Simulation summary

DFT-PBEsol gives zincblende ZnTe a conduction-band effective mass of 0.09 m_0. In experiments on it, the electron mass is 0.13 m_e.

PBE+D3(BJ) predicts that a sheet of orthorhombic ZrMoS4 in #51 (1L) has a cleavage energy E_cl of 0.50 J/m2.

DFT-r2SCAN gives rhombohedral BeZnSe2 in #160 (biaxial ε_∥ = +1%, (0001) plane) a V/N of 20.2 Å³ per atom.

DFT-PBE predicts that body-centered cubic Rb (under an applied pressure of 6 GPa) has a V/N of 46.5 Å³ per atom. In experiments on Rb (Im-3m) at ambient pressure, the volume is 88.37 Å³/atom (77 K, diffraction).

DFT-r2SCAN gives tetragonal Cs2SnTe5 in #140 a mass density of 5.12 g/cm³, an energy above the convex hull of competing phases of 1 meV/atom and a cohesive energy of 2.68 eV/atom.

PET-OMat-S (machine-learned potential) predicts that NbWMo2 in Cmmm has a modulus of rigidity (Hill average) of 97.13 GPa, a Young's modulus (Voigt–Reuss–Hill average) of 256.9 GPa, a Poisson's ratio (Hill) of 0.323, a longitudinal wave velocity of the polycrystalline aggregate of 5.599 km/s, an isotropic aggregate V_S of 2.866 km/s and a Debye temperature from elastic constants of 375.8 K.

DFT-PBEsol gives a (110) film of HfRu (roughly 9 Å in thickness, outermost Hf sites occupied by Ti) a work function φ of 4.13 eV.

r2SCAN+rVV10 predicts that RuPdP4 in P21 has a mass density of 5.97 g/cm³, an energy above the convex hull of competing phases of 73 meV/atom and a cohesive energy of 4.75 eV/atom.

DFT-r2SCAN gives orthorhombic NbCoNi in #74 a formation enthalpy of -0.11 eV/atom.

r2SCAN+rVV10 gives tetragonal Cs2UO4 in #139 a rigidity modulus of 26 GPa and a Young's modulus of 67 GPa.

AM05 gives tetragonal Ga2AsBi in #115 (biaxial ε_∥ = -1.5%, (110) plane) a softest optical mode frequency at q = 0 (negative if unstable) of 43.21 cm-1.

DFT-r2SCAN predicts that RbBi2F7 in P-421m (no spin) has a mass density of 6.02 g/cm³ and a cohesive energy of 3.82 eV/atom.

DFT-r2SCAN gives Ti3O2S4 in C2/m a magnetic moment per atom of 0.00 Bohr magnetons per atom.

the Bethe-Salpeter equation (on r2SCAN's bands) gives tetragonal CuAlBr4 in #112 (gap: HSE06) a BSE binding energy of the lowest singlet exciton of 0.743 eV, a first bright exciton energy above S_1 of 0.000 meV, an offset above S_1 of the lowest singlet exciton that is not optically dark of 0.000 meV, a total oscillator strength f_tot of the first bright exciton of 0.56 per nm³ and a lowest bright exciton oscillator strength for optimally polarised light of 1.7 per nm³.

r2SCAN+rVV10 predicts that tetragonal K2Zn3Te4 in #134 has an energy above the convex hull of competing phases of 36 meV/atom.

PBEsol+DMFT at 600 K with J = 1 eV gives CrBO3 in R-3c (j: 1.0, double counting: following, kelvin: 600) a relative DMFT spectral weight of the magnetic ions at the poorer gap edge (taken as 0 for no gap or a gap set by a wide band) of 74 %.

GLLB-SC predicts that Cd2HgS2Se in P3m1 has a harmonic mean of the directional hole effective masses of 0.197 m_0.

PBEsol+DMFT at 600 K with J = 0.32 eV and a fixed double counting gives VTeS in C2/m (j: 0.32, double counting: fixed, kelvin: 600) a relative DMFT spectral weight of the magnetic ions at the poorer gap edge (taken as 0 for no gap or a gap set by a wide band) of 0.0 %.

DFT-r2SCAN gives cubic Ir3Rh in #221 a calculated E_gap of 0.00 eV.

the free ion's multiplets predicts that hexagonal GdPtP in #187 has a μ_eff (free f ion, 300 K) of 7.9 Bohr magnetons.

DFT-r2SCAN predicts that monoclinic Y2GeO5 in #15 (remark: without LO-TO splitting) has a top zone-centre optical mode of 821 cm-1.

DFT-r2SCAN predicts that rhombohedral RbScTe2 in #166 has a mass density of 4.66 g/cm³, an energy above the convex hull of competing phases of -42 meV/atom and a cohesive energy of 3.80 eV/atom.

the RPA on formation and cohesion (on PBEsol's orbitals) predicts that Zr4IrSi4 in C2/m (remark: from hcp Zr) has an E_f (RPA) of -1.00 eV/atom.

SevenNet-0 (machine-learned potential) gives Pb2ZrTiO6 in Pmm2 (-0.75% uniaxial strain along [100]) a strain-induced change in total energy of 0.279 meV/atom and a uniaxial normal stress (compression negative) of -0.817 GPa.